First-principles data

Task: estimate the r²SCAN result for cubic BaTiO3 in #221.
Answer: dE_g/dP 13.9 meV/GPa, calculated dE_g/d ln V -2.51 eV, calculated direct-gap volume deformation potential a_V -1.42 eV and B 181 GPa
Experimentally, BaTiO3 (Pm-3m) has a bulk modulus of 200 GPa (cubic perovskite).

Q: What does r²SCAN give for HfIr3Al2 in P4/mmm?
A: The volume per atom is 15 Å^3/atom.

Task: estimate the r²SCAN result for ScNiRhGa in #216.
Answer: logarithmic derivative of the magnetic moment with respect to volume 5.68 and B 155 GPa

Q: What does r²SCAN give for Sc2MnZnC in #123?
A: The ε_2 at 0.5 eV excluding the intraband (Drude) term is 11, the ε_2 at 0.75 eV excluding the intraband (Drude) term is 18, the ε_2 at 1 eV excluding the intraband (Drude) term is 19, the ε_2 at 1.25 eV excluding the intraband (Drude) term is 15, the ε_2 at 1.5 eV excluding the intraband (Drude) term is 18 and the ε_2 at 2 eV excluding the intraband (Drude) term is 13.

Task: estimate the r²SCAN result for ZnAl4As4S in #160.
Answer: elastic stiffness coefficient c13 37.69 GPa, elastic stiffness coefficient c33 150.4 GPa, elastic stiffness coefficient c44 37.66 GPa, VRH Poisson's ratio 0.260, longitudinal wave velocity of the polycrystalline aggregate 5.919 km/s and transverse wave speed c_T in a polycrystalline solid 3.371 km/s

Q: What does LDA give for SrAuGe3 in I4mm (on the lattice of SrAuSn3)?
A: The density of states within about 0.2 eV of the Fermi energy is 0.407 states/eV per atom.

Task: estimate the r²SCAN result for a crystalline TaWC2 gate on a-HfO2, with 4.5 O/nm² at the interface (remark: a learned potential made the glass).
Answer: work function Φ of the detached electrode 5.284 eV

Task: estimate the HISS result for the (100) surface of Na2ZnPH in P21/m (6.0 Å film).
Answer: valence band maximum below the vacuum level 2.6 eV

Q: What does r²SCAN with spin–orbit coupling give for Ba2CeSnO6 in #225?
A: The valence-band spin-orbit splitting Δ_SO is 0.017 eV, the magnitude of the valence-band spin splitting is 0.00 meV, the spin-splitting parameter α of the valence band is 0.00 eV Å, the spin splitting Δ_CB is 0.00 meV and the SOC-induced spin-splitting parameter α (conduction band) is 0.00 eV Å.

Q: What does DD-RSH-CAM+SOC give for CsK4Cl5 in #71 (with the lattice vectors of CsRb4Cl5)?
A: The calculated direct band gap is 8.606 eV.

Q: What does r²SCAN+rVV10 give for GdInI6 in #5?
A: The E_VBM − E_VBM(opposite spin) is 0.05 eV and the onset of opposite-spin states above the bottom of the conduction band is 0.07 eV.

Task: estimate the r²SCAN, against HSE06's band edges result for interstitial Na in low clinoenstatite MgSiO3.
Answer: donor level below the CBM 1.36 eV and deepest defect level measured from the nearest band edge 1.36 eV

Task: estimate the r²SCAN result for CeMnNi4 in F-43m.
Answer: magnetic moment per atom 0.8 μ_B/atom
Experiment gives it a saturation moment per atom of 0.8233 μB (cubic MgCu4Sn-type, 2 K, magnetization).

Task: estimate the r²SCAN with HSE06 band edges result for a Mg dopant on an Y site in orthorhombic YF3 (defect formation energy minimized over growth conditions) (remark: further charges may be stable).
Answer: formation energy (E_F = E_g/2) -0.79 eV

Q: What does r²SCAN give for SrYMnS4 in #2?
A: The logarithmic derivative of the magnetic moment with respect to volume is 0.16 and the B is 41.2 GPa.

Task: estimate the HSE06 result for MgYCu2 in #225.
Answer: calculated electronic band gap 0.0 eV

Q: What does r²SCAN give for Mg2Ni3P in #194?
A: The electron occupation of the 3d subshell per nickel atom is 8.9, the occupied Ni 3d band centre relative to E_F is -2.10 eV, the electron occupation of the 3p subshell per phosphorus atom is 4.1 and the occupied P 3p band centre relative to E_F is -5.21 eV.

Task: estimate the r²SCAN+rVV10 shifted to the HSE06 gap result for LiPb2BiO4 in Pmmn.
Answer: zero-frequency electronic refractive index 2.22, ε_inf 4.91, index of refraction at 589 nm 2.34, birefringence Δn at long wavelengths 0.055, birefringence at 589 nm 0.050 and photon energy at which the direct absorption coefficient reaches 1 μm⁻¹ 2.96 eV

Q: What does HSE06 give for Ti2RuNiBi2 in #122 (with the lattice vectors of Ti2RuNiSb2)?
A: The calculated electronic band gap is 0.7 eV.

Q: What does PET-OMat-S (machine-learned potential) give for MgAg2SiSe4 in #82 (remark: without LO-TO splitting)?
A: The maximum zone-center phonon frequency (no LO-TO splitting) is 380 cm-1.

Task: estimate the r²SCAN result for CuAgAl2S2Te2 in #5 (50% unlike-species pairs, P1 ordering).
Answer: conduction-band effective mass 0.21 m_e

Task: estimate the HSE06 result for LuCoPO in #129 ((001) biaxial strain, ε = +0.75%).
Answer: magnetic moment per atom 0.2 μ_B/atom

Q: What does r²SCAN+rVV10 shifted to the HSE06 gap give for C16H10N2O3 in #2?
A: The 589 nm refractive index along an indicatrix axis inclined at 37° to b is 1.75, the refractive index n at 8° from [100] (λ = 589 nm) is 1.86 and the n (λ = 589 nm, E at 45° to c) is 2.11.

Q: What does HSE06 give for SrCa2Zn2 in Cmmm?
A: The ΔH_f is -0.2 eV atom⁻¹.

Task: estimate the r²SCAN result for F on O's site next to a vacancy of Si in HfSiO4 in I41/amd (remark: the host may rearrange around F_O–v_Si(0); F_O–v_Si can rearrange into a lower defect).
Answer: (0/3-) thermodynamic transition level above the valence band edge 1.87 eV

Q: What does r²SCAN give for Mg2Au4ZnGe in R-3m?
A: The reflectance at a wavelength of 450 nm is 78 %, the reflectance at a wavelength of 550 nm is 76 %, the reflectance at a wavelength of 633 nm is 73 % and the reflectance at a wavelength of 650 nm is 73 %.

Task: estimate the r²SCAN result for YbCuGe in P63/mmc.
Answer: reflectance at a wavelength of 450 nm 55 %, reflectance at a wavelength of 550 nm 62 %, reflectance at a wavelength of 633 nm 66 % and reflectance at a wavelength of 650 nm 66 %

Task: estimate the r²SCAN result for a (10-2)-oriented Pb2NbO2(SeO3)2Cl surface in #4 (top layer O (out of OSe), then Se (out of OSe) and O).
Answer: specific surface energy 0.3 J m-2

Task: estimate the HSE06 with spin–orbit coupling result for Ag2CuAsO4 in #1.
Answer: intrinsic electrical conductivity divided by the relaxation time at 600 K 0.00028 ×10¹⁸ per Ω m s and intrinsic electrical conductivity divided by the relaxation time at 900 K 0.016 ×10¹⁸ per Ω m s

Task: estimate the HSE06 with spin–orbit coupling result for electrons in AgHg2BSe4 in I-4.
Answer: (PF/τ)_max (300 K) 1.1 ×10¹⁰ W/(m K² s), (PF/τ)_max (600 K) 3.0 ×10¹⁰ W/(m K² s) and (PF/τ)_max (900 K) 8.3 ×10¹⁰ W/(m K² s)

Task: estimate the r²SCAN+U result for ZnCrTi(PO4)3 in R3c (remark: without LO-TO splitting).
Answer: maximum zone-center phonon frequency (no LO-TO splitting) 1248 cm-1

Q: What does r²SCAN+rVV10 give for LaMg3Bi3 in R-3?
A: The ΔE_hull is 0.0 meV atom⁻¹, the cohesive energy of the solid is 3.08 eV atom⁻¹, the theoretical density is 6.18 g/cm^3 and the energy of formation including the spin-orbit interaction is -0.580 eV atom⁻¹.